L12 Ni3Ge, -0.8% uniaxial strain along [111] | DFT (PBEsol) | lowest optical phonon at the zone centre (negative if imaginary): 171.2 cm⁻¹
CaPdNiP2 (I-4m2, tetragonal), +3.6% uniaxial strain along [001] | HSE06 hybrid DFT | lowest optical phonon at the zone centre (negative if imaginary): 75.82 cm⁻¹
NbInPb (Cmcm, orthorhombic) | DFT (PBEsol) | lowest optical phonon at the zone centre (negative if imaginary): 49.37 cm⁻¹
Rh2PtGa (P4/mmm, tetragonal) | r2SCAN meta-GGA | lowest optical phonon at the zone centre (negative if imaginary): 109.3 cm⁻¹
Sn4Se3Te (R-3m, rhombohedral) | r2SCAN meta-GGA | lowest optical phonon at the zone centre (negative if imaginary): -55.20 cm⁻¹
Heusler MnFe2Ge | r2SCAN meta-GGA (remark: doubtful) | lowest optical phonon at the zone centre (negative if imaginary): 172.5 cm⁻¹
HfSi2C3 (P3m1) | MACE-MPA-0 (machine-learned potential) | lowest optical phonon at the zone centre (negative if imaginary): 53.24 cm⁻¹
Na2HgCl4 (Cmmm) | r2SCAN meta-GGA | lowest optical phonon at the zone centre (negative if imaginary): 39.42 cm⁻¹ | mean electronic relative permittivity: 2.888 | long-wavelength refractive index (mean over directions): 1.699
Ba2SiF8 (C2/m, monoclinic) | DFT (PBEsol) | lowest optical phonon at the zone centre (negative if imaginary): 59.31 cm⁻¹ | mean electronic relative permittivity: 2.192 | long-wavelength refractive index (mean over directions): 1.481
Ni2Pt7 (Fmmm) | r2SCAN meta-GGA (remark: doubtful: the result may have an error that comes from the set-up or the analysis) | lowest optical phonon at the zone centre (negative if imaginary): -246.5 cm⁻¹
Ga5N4As (Imm2, orthorhombic) | r2SCAN meta-GGA | lowest optical phonon at the zone centre (negative if imaginary): 84.06 cm⁻¹
LiRhPdZn (F-43m, cubic) | r2SCAN meta-GGA | lowest optical phonon at the zone centre (negative if imaginary): 158.6 cm⁻¹
La2RhAu (Amm2, orthorhombic) | DFT (PBEsol) | lowest optical phonon at the zone centre (negative if imaginary): 65.10 cm⁻¹
Rb2VCl3F (Immm, orthorhombic) | MACE-MPA-0 (machine-learned potential) (remark: not the ground state) | lowest optical phonon at the zone centre (negative if imaginary): 39.10 cm⁻¹
CsNa2LaI6 (R3, rhombohedral) | PET-OMat-S (machine-learned potential) | lowest optical phonon at the zone centre (negative if imaginary): 24.21 cm⁻¹
TaAg2Al3 (P4mm, tetragonal) | EAM (force field) (remark: doubtful: it relaxed to a cell whose proportions differ from the given one's by over 8%) | lowest optical phonon at the zone centre (negative if imaginary): 40.48 cm⁻¹
L11 PtCu (R-3m, rhombohedral), at 9 GPa | HSE06 hybrid DFT | lowest optical phonon at the zone centre (negative if imaginary): 115.5 cm⁻¹
Rb2AuBr (Cmcm, orthorhombic), on the lattice of Rb2AuCl | DFT (PBEsol) | lowest optical phonon at the zone centre (negative if imaginary): 18.71 cm⁻¹
HfPt6Ga (P4/mmm) | PET-OMat-S (machine-learned potential) | lowest optical phonon at the zone centre (negative if imaginary): 65.76 cm⁻¹
In2Al5N4As3 (Cm) | MACE-MPA-0 (machine-learned potential) (remark: doubtful: it relaxed to a cell whose proportions differ from the given one's by over 8%) | lowest optical phonon at the zone centre (negative if imaginary): 60.44 cm⁻¹
HfTaInAl (P4mm) | DFT (PBEsol) | lowest optical phonon at the zone centre (negative if imaginary): 86.06 cm⁻¹ | resistivity from phonons at 300 K (in the basal plane): 15.21 μΩ cm | resistivity from phonons at 300 K (along c): 23.98 μΩ cm | electron-phonon coupling constant λ: 0.278 | electrons' mean free path at 300 K: 9.703 nm
AgSnGaF6 (P312, trigonal), on the lattice of NaSnGaF6 | DFT (PBEsol) | lowest optical phonon at the zone centre (negative if imaginary): -65.98 cm⁻¹ | mean electronic relative permittivity: 3.257 | long-wavelength refractive index (mean over directions): 1.805 | birefringence (extraordinary less ordinary index): 0.000
2H-WS2 (P63/mmc), -4.5% uniaxial strain along [1-100] | rev-vdW-DF2 | lowest optical phonon at the zone centre (negative if imaginary): 24.98 cm⁻¹ | mean lattice thermal conductivity at 300 K: 122.3 W/(m K) | lattice thermal conductivity across the c axis at 300 K: 182.2 W/(m K) | mean lattice thermal conductivity at 300 K with a single isotope of each element: 158.3 W/(m K) [measured: unstrained WS2 (P63/mmc): thermal conductivity 53 W/(m K) (bilayer), thermal conductivity 124 W/(m K) (in the basal plane, 295 K)]
Cd3Zn2Sn (P4/mmm, tetragonal) | PET-MAD-S 1.6 (machine-learned potential) | lowest optical phonon at the zone centre (negative if imaginary): -38.05 cm⁻¹